With LDA, we obtain for anatase HfO2 a volume of 13.3 Å³/atom. As measured, HfO2 (P21/c) has a volume of 11.53 Å³/atom (diffraction). Calculations on hexagonal RbTl3(TeO3)2 (P63/m, No. 176) with r²SCAN+rVV10 yield a magnetic moment of 0.00 μB/atom.